DFT results

Compound & Space group & Case & Method & Remark & Magnetic moment [μB per atom] & experimental value \\
\hline
In$_2$CuO$_4$ & P4/ncc & - & DFT-HSE06 & not the ground state & 0.14 & - \\
Rb$_4$SrI$_6$ & R$\bar{3}$c & - & r2SCAN+rVV10 & - & 0.00 & - \\
NbFePd₄ & No. 65 & - & DFT-PBEsol & - & 0.00 & - \\
HfTiO$_4$ & Pca2$_1$ & - & DFT-r2SCAN & - & 0.00 & - \\
ZnAl2GeAs4 & I-4 & - & r2SCAN+rVV10 & - & 0.00 & - \\
InPS$_4$ & I$\bar{4}$ & - & DFT-HSE06 & - & 0.00 & - \\
CSb$_7$ & P321 & - & r2SCAN+rVV10 & - & 0.00 & - \\
CoS$_2$ & Pnnm & - & r2SCAN+rVV10 & - & 0.33 & CoS2 (cubic pyrite, Pa-3): saturation moment per atom 0.3167 μB (single crystal, 2 K, SQUID magnetometry) \\
FeRh$_2$In & P4/mmm & ε = -4.5% along [100], all other strain components zero & DFT-HSE06 & - & 1.27 & - \\
Co$_4$AgNi & P$\bar{6}$m2 & - & DFT-HSE06 & - & 1.56 & - \\
Rb$_2$LiFeMo$_3$O$_{12}$ & Pnma & - & r2SCAN+U & - & 0.00 & - \\
Hf6CoZn2 & P-62m & - & DFT-r2SCAN & - & 0.09 & - \\
UPt$_2$Sn & P6$_3$/mmc & biaxially strained by +0.8% in the (0001) plane & DFT-r2SCAN & - & 0.48 & - \\
Nb$_3$Te$_4$ & P6$_3$/m & - & r2SCAN+rVV10 & - & 0.00 & - \\
SiO & Pnma & - & r2SCAN+rVV10 & - & 0.00 & - \\
FeGaGe & Fddd & - & DFT-r2SCAN & - & 0.65 & - \\